When Co₃Sb₄U₃ (space group I4̄3d, no. 220) is calculated with r²SCAN, the V/N is 20.6 Å3/atom.
When Ru₃Ti₂Zr (space group P4/mmm, no. 123) is calculated with PET-OMAD-S (machine-learned potential), the V/N is 15.0 Å3/atom.
We ran r²SCAN on FePd₆Pt₃ (space group P2₁/m, no. 11) and found that its V/N is 14.8 Å3/atom.
We ran PBEsol on KO₂Rh (space group R3̄m, no. 166) and found that its V/N is 12.4 Å3/atom.
When Sr4As (space group Pm-3m) is calculated with SevenNet-0 (machine-learned potential), the V/N is 48.2 Å3/atom.
When B2 AlNi (space group Pm3̄m, no. 221) is calculated with PET-OMat (a learned potential that was trained on PBE), at its own relaxed structure and not DFT's, the V/N is 12.0 Å3/atom. Measurements on AlNi (Pm-3m) find a volume of 11.96 Å³/atom (diffraction).
When CuAl2-type NiZr₂ is calculated with vdW-DF-cx, the V/N is 17.8 Å3/atom. When it is measured, the volume is 18.47 Å³/atom (diffraction).
When 2H-CuO₂Sc is calculated with r²SCAN, the V/N is 12.7 Å3/atom. When CuO2Sc (P63/mmc) is measured, the volume is 12.79 Å³/atom (250 K, diffraction).
When KAgO2 (space group Pmmm) is calculated with r²SCAN, the V/N is 15.7 Å3/atom.
When TaMoSi2C4 (space group P3m1) (at 4 GPa) is calculated with r²SCAN, the V/N is 11.6 Å3/atom.
We ran r²SCAN on Ir₂Sc₃ (space group P3̄m1, no. 164) and found that its V/N is 19.5 Å3/atom.
We ran r²SCAN on Fe6Ni5Ga (space group Immm) and found that its V/N is 11.4 Å3/atom.
When YbNi2F8 (space group C2) is calculated with r2SCAN+U, the V/N is 11.7 Å3/atom.
We ran r2SCAN+U on Ac4CuO7 (space group C2/m) and found that its V/N is 16.8 Å3/atom.
We ran r²SCAN on CoPW (space group P6̄2m, no. 189) and found that its V/N is 12.0 Å3/atom.
We ran HSE06 on B₄Pd₃Pt₅ (space group Cm, no. 8) and found that its V/N is 12.8 Å3/atom.
When NdHg (space group Pm-3m) is calculated with SevenNet-0 (machine-learned potential), the V/N is 28.4 Å3/atom. Measurements on NdHg (Pm-3m) find a volume of 26.98 Å³/atom (diffraction).
We ran r²SCAN on ordered RbAlSe₁.₅S₀.₅ (space group Pm, no. 6) and found that its V/N is 34.4 Å3/atom.
When Ni3Zn7 (space group C2/m) is calculated with r²SCAN, the V/N is 12.4 Å3/atom.
We ran PBEsol on N₃₆Sc₁₇Ti₁₈ (space group I4̄m2, no. 119) and found that its V/N is 10.2 Å3/atom.
When La₂STe₂ (space group R3̄m, no. 166) (biaxial ε_∥ = -3%, (0001) plane) is calculated with r2SCAN+D3(BJ), the V/N is 34.1 Å3/atom.
When CeVO4 (space group I41/amd) is calculated with rVV10, the V/N is 14.8 Å3/atom. When it is measured, the volume is 14.73 Å³/atom (diffraction).
We ran vdW-DF2 on tetragonal SeTl (space group I4/mcm, no. 140) and found that its V/N is 33.7 Å3/atom. As measured, SeTl (I4/mcm) has a volume of 28.02 Å³/atom (diffraction).
When La₂Se₃ (space group Pnma, no. 62) is calculated with r2SCAN+rVV10, the V/N is 28.0 Å3/atom.